monoclinic LiYb2IrO6 in P21/c
functional: r2SCAN
theoretical bandgap energy: 0.16 eV

Sc2Te3 in Fddd, holes
functional: r²SCAN + SOC
remark: The undoped crystal's own electrons and holes change the coefficient by 10 μV/K or more up to 10¹⁹ per cm³ at 300 K, up to 10²⁰ at 600 K and up to 10²⁰ at 900 K, and the second set's often at heavier doping and lower temperature too. Those values, of which some even have their sign reversed, hang on the overlap, and on giving electrons and holes the same relaxation time. r2SCAN can close a real gap. HSE06 gives these bands a gap of 0.26 eV
Seebeck coefficient S at T = 600 K and doping concentration 1e+18 cm⁻³: -14 μV/K
Seebeck coefficient S at T = 600 K and doping concentration 1e+20 cm⁻³: 82 μV/K

K-phase YSiO2N in C2/c, substitutional C impurity at the O site, site 8f at 0.16 0.48 0.7, in the growth that favours it most
functional: r²SCAN with HSE06 band edges
remark: By its imaginary polar vibration the perfect crystal would distort at 0 K, and these numbers are for the undistorted form
charge-state +4 formation energy (E_F at the VB maximum): -4.30 eV
charge-state +3 formation energy (E_F at the VB maximum): -2.90 eV
charge-state +2 formation energy (E_F at the VB maximum): -1.31 eV
charge-state +1 formation energy (E_F at the VB maximum): 0.97 eV
charge-state -1 formation energy (E_F at the VB maximum): 6.89 eV
charge-state -2 formation energy (E_F at the VB maximum): 9.90 eV

tetragonal LiKSO4 in I-4
functional: r2SCAN
remark: doubtful: two programs disagree under PBEsol
lowest optical-branch frequency at the BZ center (negative for an imaginary mode): -28.68 cm^-1

orthorhombic TmNi2OsBe2 in Cmmm
functional: LDA
average volume per atom: 12.1 Å³/atom

Ca2Rh2ZnSn3 in Cm
functional: r2SCAN
L* value: 74
CIE 1976 a* coordinate: 0.00
CIELAB b*: 3
colour coordinate C* (CIELAB): 3

trigonal Li2CeAgBi2 in P-3m1
functional: r²SCAN shifted to the HSE06 gap
refractive index in the long-wavelength limit: 4.58
high-frequency relative permittivity: 21.0
n(589 nm): 3.93
birefringence Δn at long wavelengths: 0.004
Δn at 589 nm: 0.768
photon energy at which the direct absorption coefficient reaches 1 μm⁻¹: 0.72 eV

trigonal Sn2TiS3Se3 in P3m1, at 1 GPa
functional: rVV10
average volume per atom: 23.4 Å³/atom

orthorhombic PbCd4Se5 in Imm2, -1.5% uniaxial strain along [001]
functional: HSE06
average volume per atom: 30.9 Å³/atom

Ag2ZnSnS4 in I-42m
functional: HSE06
theoretical minimum direct band gap: 1.40 eV
theoretical E_gap with SO coupling: 1.39 eV
ρ_calc: 4.72 g cm⁻³
E_hull (compound itself excluded from the hull): 19 meV per atom
observed: Ag2ZnSnS4 (pirquitasite, I-4): density = 4.822 g/cm³ (calculated from X-ray cell, X-ray diffraction)

NiAs-type ScTe
functional: PBEsol with the coupling to phonons, with spin-orbit coupling
electronic specific heat coefficient γ including spin-orbit coupling: 5.18 mJ/(mol K²)

cubic ordered SrTa0.5Nb0.5O3 in Fm-3m
functional: r2SCAN
remark: metallic, and in good metals electrons carry most of the heat
K/μ: 2.16
v_l: 6.74 km/s
S-wave velocity V_S: 3.61 km/s
average sound velocity: 4.03 km/s
T_Debye: 508 K
theoretical minimum κ_L: 1.4 W/m-K

trigonal SrAlSnH in P3m1
functional: r2SCAN
ab-plane effective electron mass: 0.21 mₑ
c-axis electron effective mass: 1.4 mₑ

hexagonal LiSrAs in P-6m2
functional: SevenNet-l3i5 (machine-learned potential)
average volume per atom: 24.5 Å³/atom
observed: LiSrAs (Pnma): volume = 23.13 Å³/atom (295 K, diffraction)

orthorhombic CaRhBi2 in Cmcm
functional: r²SCAN+rVV10
interband part of Im ε(ω) at a photon energy of 3 eV: 15
interband part of Im ε(ω) at a photon energy of 5 eV: 8.9

monoclinic Rb3Tl2I5 in C2/m, I monovacancy, site 2c at 0 0 0.5, in the growth that favours it most
functional: r²SCAN+rVV10 with HSE06 band edges
formation energy (E_F = E_g/2): 0.81 eV

orthorhombic RbCu2VS4 in Ama2, +6.75% shear strain between [100] and [010]
functional: HISS
lowest optical-branch frequency at the BZ center (negative for an imaginary mode): 41.26 cm^-1

α-FeP4
functional: r²SCAN + SOC
remark: The undoped crystal's own electrons and holes change the coefficient by 10 μV/K or more up to 10¹⁸ per cm³ at 900 K, and the second set's often at heavier doping and lower temperature too. Those values hang on the gap, and on giving electrons and holes the same relaxation time. r2SCAN usually makes a gap too narrow
electrical conductivity per relaxation time σ/τ of the undoped material at 600 K: 6e-05 ×10¹⁸ per Ω m s

tetragonal La5Cu2Bi in I4/mcm
functional: r2SCAN
average volume per atom: 30.1 Å³/atom

monoclinic Mo3Ti2S5Se5 in Cm
functional: rVV10
average volume per atom: 20.7 Å³/atom

tetragonal Sc2AgSi2 in P4/mbm
functional: r2SCAN
Re(ε) at 633 nm: 4.0
imaginary part of the dielectric function at 633 nm: 17

orthorhombic PbGa2O4 in Ama2
functional: r2SCAN
rigidity modulus: 34.1 GPa
Young's modulus E: 87.5 GPa
Poisson ratio: 0.28
ρ_calc: 6.43 g cm⁻³
bulk modulus −V(∂P/∂V): 66.3 GPa
universal elastic anisotropy (A_U): 0.25

tetragonal ScRu2Ge2 in I4/mmm, substitutional Ga impurity at the Ge site, 25% Ga
functional: r2SCAN
near-Fermi-level density of states (DOS, window half-width ≈ 0.4 eV): 0.514 states/eV per atom

CaCr(PO4)2 in C2/m
functional: r2SCAN
energy above hull (E_hull): 6 meV per atom
E_coh: 5.51 eV atom⁻¹
ρ_calc: 3.34 g cm⁻³

triclinic Mo2(PO4)3 in P1
functional: r²SCAN+U
number of electrons in occupied 4d states per Mo atom: 3.6
DOS-weighted average of E − E_VBM over occupied Mo 4d states: -4.72 eV
number of electrons in occupied 3p states per P atom: 1.0
DOS-weighted average of E − E_VBM over occupied P 3p states: -6.57 eV
number of electrons in occupied 2p states per O atom: 5.0
DOS-weighted average of E − E_VBM over occupied O 2p states: -4.37 eV

NiF2(110) grown on CdTe(110)
functional: r²SCAN+rVV10 with HSE06 band edges
band offset VBM(NiF2) − VBM(CdTe): -2.78 eV
band offset CBM(NiF2) − CBM(CdTe): 1.91 eV

beta-cristobalite SiO2 in I-42d
functional: rigid-ion Morse (force field)
remark: doubtful
average volume per atom: 17.0 Å³/atom
observed: SiO2 (P3121): volume = 12.58 Å³/atom (diffraction)

cubic Ba2MnSnO6 in Fm-3m
functional: r²SCAN+U
K_0: 163 GPa

monoclinic AgCr(SO4)2 in C2/m
functional: r²SCAN+U
stiffness coefficient c46: -11.9 GPa

rhombohedral Rb2TlVI6 in R-3
functional: r²SCAN+U+rVV10
magnetic moment: 0.00 μB per atom

orthorhombic Ba3BP3O12 in Ibca
functional: r2SCAN
density-of-states mass of conduction electrons: 0.52 mₑ
N_c at 300 K: 9.4e+18 per cm³
ΔE to next CB: 0.39 eV
hole mass: 12 mₑ
m*_DOS,h: 10 mₑ
N_v at 300 K: 8e+20 per cm³

tetragonal Cs8Ta6O19 in I4/m
functional: r2SCAN
density-of-states mass of conduction electrons: 0.76 mₑ
N_c at 300 K: 1.7e+19 per cm³
ΔE to next CB: 0.45 eV
m*_DOS,h: 27 mₑ
N_v at 300 K: 3.5e+21 per cm³
E(VB) − E(VB−1): 0.00 eV